Computed values

## Al3AsSb2 [P3m1], external pressure of 0.5 GPa
TPSS results
volume per atom: 27.4 Å³/atom

## Sc6Se5 [C2/m]
r2SCAN results
volume per atom: 21.3 Å³/atom

## BaTa16Re6Sb4 [P4/mmm]
r2SCAN+rVV10 results
volume per atom: 19.5 Å³/atom

## Fr2YbI4 [I4/mmm]
r2SCAN+rVV10 results
volume per atom: 50.5 Å³/atom

## Hf3TiIr4 [Imm2], (100) biaxial strain, ε = -1%
mBEEF results
volume per atom: 16.0 Å³/atom

## Mg2InBi2 [P4/mbm]
r2SCAN+rVV10 results
volume per atom: 26.9 Å³/atom

## TeO2 [C2]
r2SCAN results
volume per atom: 15.9 Å³/atom
lab value: TeO2 (P41212): volume = 14.66 Å³/atom (diffraction)

## GeICl3 [P21/m]
r2SCAN+rVV10 results
volume per atom: 33.7 Å³/atom

## CsLi2AsBr6 [R-3]
PET-MAD-S 1.6 (machine-learned potential) results
volume per atom: 34.3 Å³/atom

## Sc6Ni5Pt [Cmmm]
r2SCAN results
volume per atom: 16.0 Å³/atom

## Th2Rh5Ge2 [P4/mmm]
r2SCAN results
volume per atom: 17.9 Å³/atom

## TiSn2S3Se3 [R3]
rVV10 results
volume per atom: 24.4 Å³/atom

## MgFeGe [P4/nmm]
r2SCAN results
volume per atom: 16.0 Å³/atom

## AlGe8As [R3m]
r2SCAN+rVV10 results
volume per atom: 22.7 Å³/atom

## hexagonal GST-147, +1.6% [1-100] uniaxial strain
r2SCAN+rVV10 results
volume per atom: 31.8 Å³/atom

## CsTlZn2P2 [P-3m1]
r2SCAN results
volume per atom: 25.9 Å³/atom

## SrCaMn2O6 [P21/m]
r2SCAN results
volume per atom: 10.6 Å³/atom

## Pd3Au [I4/mmm], external pressure of 4 GPa
PBEsol results
volume per atom: 14.8 Å³/atom

## TlBi7O8Cl8 [P4mm]
HSE06+D3 results
volume per atom: 18.0 Å³/atom

## Au3NbSe4 [P-43m]
r2SCAN+rVV10 results
volume per atom: 27.0 Å³/atom

## Ba4Pt3Ga [Pmm2]
r2SCAN results
volume per atom: 31.3 Å³/atom

## V6Cu3Ag [Amm2], (100) biaxial strain, ε = +2%
r2SCAN results
volume per atom: 13.5 Å³/atom

## Cd2Sc3Ag [P4/mmm]
OFR2 results
volume per atom: 20.7 Å³/atom

## C2H4N4 [P21/c]
r2SCAN+rVV10 results
volume per atom: 9.9 Å³/atom
lab value: volume = 10.72 Å³/atom (200 K, diffraction)

## RbGeI3 [R3m]
r2SCAN+rVV10 results
volume per atom: 67.5 Å³/atom
lab value: RbGeI3 (Pm-3m): volume = 43.07 Å³/atom (diffraction)

## ZnHg5Te6 [I222]
PBEsol results
volume per atom: 29.6 Å³/atom

## tetragonal silicon disulfide, (100) biaxial strain, ε = +1.6%
MACE-MPA-0 (machine-learned potential) results
volume per atom: 23.8 Å³/atom
lab value: unstrained SiS2 (I-42d): volume = 21.34 Å³/atom (diffraction)

## KHg(OCN)3 [Pnma]
r2SCAN results
volume per atom: 16.3 Å³/atom
lab value: volume = 16.33 Å³/atom (diffraction)

## Ba2CaCeGd2Cu2Ti2O14 [P4mm]
r2SCAN+U results
volume per atom: 12.9 Å³/atom

## Hg4SSeTe2 [P1]
Stillinger-Weber (force field) results
volume per atom: 29.9 Å³/atom

## Y2TiAu6 [P6/mmm]
MACE-MPA-0 (machine-learned potential) results
volume per atom: 20.7 Å³/atom

## B4CN2 [P4_2/mmc]
PBEsol results
volume per atom: 6.7 Å³/atom